Calculated properties

BiCuOSe (P4/nmm)
functional: RPBE
B0: 67 GPa
experimental value: bulk modulus 83 GPa (powder, synchrotron XRD in diamond anvil cell)

SrCaBi4 (Pm)
functional: r2SCAN+rVV10
B0: 38 GPa

Ba2HFI2 (P2_1/m), superlattice with a 2 + 2 repeat
functional: PET-MAD-S 1.6 (machine-learned potential)
B0: 27 GPa

Fe2Co13 (I4/mmm)
functional: r²SCAN
B0: 206 GPa

NbRh3 (P6_3/mmc)
functional: r²SCAN
B0: 274 GPa

C6H11NO4 (C2)
functional: r2SCAN+rVV10
B0: 18 GPa

TiV2B6 (P6/mmm)
functional: r²SCAN
B0: 283 GPa

NaHClBr (Cm)
functional: PET-OMAD-S (machine-learned potential)
B0: 13 GPa

wurtzite lithium bromide
functional: r²SCAN
B0: 21 GPa
experimental value: LiBr (rocksalt, Fm-3m): bulk modulus 23.8 GPa (293 K)

Cs2LiRuBr6 (P-3m1)
functional: r2SCAN+rVV10
B0: 18 GPa

Gd2O2Se (gadolinium oxyselenide) (P-3m1)
functional: r²SCAN
B0: 113 GPa

ZrTeS (R3m)
functional: r2SCAN+rVV10
B0: 30 GPa

NiGaCrO4 (Imma)
functional: r2SCAN+U
B0: 214 GPa

SrRuFeO6 (P-31c)
functional: MACE-MPA-0 (machine-learned potential)
B0: 73 GPa

MoRuGe (P-6m2)
functional: MACE-MPA-0 (machine-learned potential)
B0: 304 GPa

YMnPdGe2 (I-4m2)
functional: PET-OMat-S (machine-learned potential)
B0: 95 GPa

MgBeSi2As4 (I-4)
functional: GGA-PBEsol
B0: 71 GPa

Ca2PtSn2 (C2/m)
functional: r²SCAN
B0: 62 GPa

Sr3HfTi2O9 (P-3m1)
functional: r²SCAN
B0: 182 GPa

NiCuTe (F-43m)
functional: MACE-MPA-0 (machine-learned potential)
B0: 83 GPa

TaW4 (I4/m)
functional: GGA-PBEsol
B0: 300 GPa

Y3Co2Zn (P4/mmm)
functional: HSE
B0: 64 GPa

ScZr2PdCu2Al3 (Amm2)
functional: r²SCAN
B0: 127 GPa

Ba3Al2Sn3 (Cmcm)
functional: r²SCAN
B0: 32 GPa